DFT results

We ran DFT-HSE06 on BaI$_4$Mg [I-42m] and found that its calculated bandgap energy is 4.4 eV. When As$_4$Ba$_3$K$_3$V [P6$_3$mc] is calculated with DFT-r2SCAN, the maximum magnetic moment on an individual atom is 1.82 μ_B, the net magnetization is 0.06 T and the min(E$_{non}$-FM) − E$_{FM}$ is 4 meV per magnetic atom. When Ca$_3$Sn$_4$Te$_7$ [R-3m] is calculated with the Wannier-Mott model (on r²SCAN's masses and permittivity), the Wannier-Mott exciton radius is 58.9 Å and the exciton binding energy in the hydrogenic Wannier model is 0.009 eV. When Br$_2$CaHgO [P2$_1$/c] is calculated with DFT-r2SCAN, the calculated bandgap energy is 2.5 eV. When zinc aluminate spinel (+2.4% uniaxial strain along [001]) is calculated with DFT-PBEsol (remark: without LO-TO splitting), the maximum zone-center phonon frequency (no LO-TO splitting) is 747 cm^-1. In the lab, unstrained ZnAl2O4 (Fd-3m) shows a highest zone-centre phonon of 758 cm⁻¹ (single crystal, Raman). When PtTi$_3$ [Pm-3n] is calculated with DFT-PBEsol, the formation energy per atom is -0.7 eV atom⁻¹. We ran r²SCAN+U on Sr2MnO2Cl2 [I4/mmm] and found that its crystallographic density D$_x$ is 4.23 g/cm3. We ran DFT-PBE on HfSnWGeO8 [Imm2] (remark: doubtful: it includes the strain energy of another functional's geometry) and found that its formation energy per atom is -2.1 eV atom⁻¹. We ran DFT-r2SCAN on LiAgCoF6 [P42nm] and found that its net spin moment is 0.0 μB/atom. We ran DFT-r2SCAN on DyMgPb [I4/mmm] and found that its formation energy per atom is -0.6 eV atom⁻¹. When AsB$_2$Sb [R3m] (-0.75% uniaxial strain along [0001]) is calculated with RPBE, the cell volume per atom is 16 Å3/atom. We ran DFT-PBEsol on rock-salt strontium monotelluride [Fm-3m] (at 1 GPa) and found that its cell volume per atom is 35 Å3/atom. When CuNdSe$_2$ [P2$_1$/c] is calculated with DFT-r2SCAN, the crystallographic density D$_x$ is 6.75 g/cm3 and the formation energy with respect to competing phases is -12 meV atom⁻¹. We ran PBEsol+D3 on Cd$_2$PbS$_3$ [I-4m2] and found that its wavenumber of the lowest-lying optical phonon at the Brillouin zone centre (negative if imaginary) is 12.72 cm^-1. We ran DFT-r2SCAN on caesium hexafluoroantimonate [R-3m] and found that its net spin moment is 0.0 μB/atom. When K$_3$Mo$_4$O$_{12}$ [P4/mmm] is calculated with DFT-r2SCAN, the crystallographic density D$_x$ is 4.89 g/cm3, the cohesive energy is 5.31 eV atom⁻¹ and the DOS at E$_F$ is 0.197 per eV per atom. When γ-TiCu [P4/nmm] (-3.6% biaxial strain in the (110) plane) is calculated with DFT-r2SCAN, the cell volume per atom is 13 Å3/atom. When unstrained TiCu (P4/nmm) is measured, the volume is 14.22 Å³/atom (diffraction). We ran DFT-r2SCAN on SnSe [P21/m] and found that its CBM effective mass is 0.14 mₑ. When NaScSe2 [P3m1] is calculated with r²SCAN+rVV10, the wavenumber of the lowest optical phonon at the Γ point is 94 cm^-1 and the highest Γ-point phonon frequency including LO–TO splitting is 305 cm^-1. We ran DFT-r2SCAN on B$_2$Ba$_3$Ir$_2$ [I4/mcm] and found that its cell volume per atom is 27 Å3/atom. When CdSe$_2$Zn [R3m] is calculated with DFT (LDA), the calculated bandgap energy is 0.6 eV. As measured, CdSe2Zn (alloy, F-43m) has a band gap of 2.1 eV (experimental value quoted from Adachi's 2009 compilation). We ran DFT-PBE on Ca2AuBi [P21/m] and found that its crystallographic density D$_x$ is 6.95 g/cm3, its formation energy with respect to competing phases is -32 meV atom⁻¹ and its cohesive energy is 3.20 eV atom⁻¹. When hexagonal lithium iodide is calculated with BLYP, the cell volume per atom is 35 Å3/atom. As measured, LiI (Fm-3m) has a volume of 27.00 Å³/atom (diffraction). We ran effective-mass theory with HSE06 parameters and dopant level on GaP with 1×10¹⁵ cm⁻³ Be at +0.5% strain and found that its E$_b$ is 45.6 meV. When CrFeGe$_3$ [P-4c2] is calculated with DFT-r2SCAN, the formation energy per atom is 0.2 eV atom⁻¹. We ran DFT-PBEsol on InNaSe$_2$ [R-3m] and found that its cell volume per atom is 24 Å3/atom. In experiments on it, the volume is 23.79 Å³/atom (diffraction). When BaTe$_2$Yb [R-3m] is calculated with DFT-PBE, the crystallographic density D$_x$ is 6.31 g/cm3, the formation energy with respect to competing phases is 24 meV atom⁻¹, the cohesive energy is 3.75 eV atom⁻¹ and the DOS at E$_F$ is 0.59 per eV per atom. When Fe$_5$GaRh$_2$ [I-4m2] is calculated with DFT-r2SCAN, the net spin moment is 1.9 μB/atom. We ran DFT-PBEsol on CdMgS$_2$Se$_2$Zn$_2$ [P3m1] (2 + 2 superlattice) and found that its directionally averaged hole effective mass (harmonic mean) is 0.347 mₑ, its polycrystalline shear modulus in the Voigt-Reuss-Hill approximation is 21.46 GPa, its Young's modulus (Voigt–Reuss–Hill average) is 57.63 GPa, its c$_{11}$ is 89.79 GPa, its c$_{12}$ is 47.80 GPa and its c$_{13}$ is 41.03 GPa. When BrCl$_2$Cu$_3$ [Cmc2$_1$] is calculated with DFT-HSE06, the calculated smallest direct band-gap energy E$_g$,dir is 2.42 eV. When CdInLiMg [Pmn2$_1$] is calculated with r²SCAN, for the best-conducting or the mean polarisation, the first plasmon energy E$_p$ (best-conducting or mean polarisation) is 10.33 eV. We ran DFT-PBE on MoNi$_8$ [I4/mmm] and found that its net spin moment is 0.0 μB/atom.